Simulation summary

formula & symmetry & system & functional & remark & calculated E_gap [eV] & experiment \\
\hline
Sc₂SbS & R3m & - & HISS & - & 0.00 & - \\
Ir₃In & Pm3̄m & using the Pt₃In cell parameters & optB86b-vdW & - & 0.00 & - \\
HfₓV₁₋ₓO₂ (x = 0.875) & P2₁/c & randomly mixed alloy & HSE06 & - & 2.91 & - \\
CaYS₂ & P6₃/mmc & (112̄0) face, t_film = 9.7 Å & r2SCAN+D3(BJ)-ATM & - & 0.00 & - \\
La₂CuNiO₆ & P1̄ & - & r2SCAN+U & - & 0.00 & - \\
Ca2CuO2F2 & I4/mmm & - & HSE06 & - & 0.00 & - \\
half-Heusler YPtSb & - & - & optB86b-vdW & - & 0.15 & band gap = 0.16 eV (high-temperature resistivity) \\
CsDyZnTe₃ & Cmcm & - & HSEsol & 4f levels left out & 2.00 & band gap = 2.12 eV (orthorhombic, approximate) \\
Cr₃NiSb₄ & P3̄m1 & - & r²SCAN & - & 0.00 & - \\
Sc₈RuGa₂ & C2/m & - & r²SCAN & - & 0.00 & - \\
Y₂O₂S & P6₃/mmc & - & HSE06 & - & 3.95 & Y2O2S (P-3m1): band gap = 4.6 eV \\
Cs₂LiCrI₆ & P3̄m1 & - & HSE06 & - & 1.93 & - \\
LT-TiPtGe & - & uniaxial [001] strain of +2% & GLLB-SC & - & 1.37 & - \\
TiSnO₄ & Cmmm & - & HSE06 & - & 3.47 & - \\
AlSbO₃ & R3̄ & - & HSE06 & - & 3.83 & - \\
TaRh2B4 & Immm & +0.75% uniaxial strain along [001] & HSE06 & - & 0.00 & - \\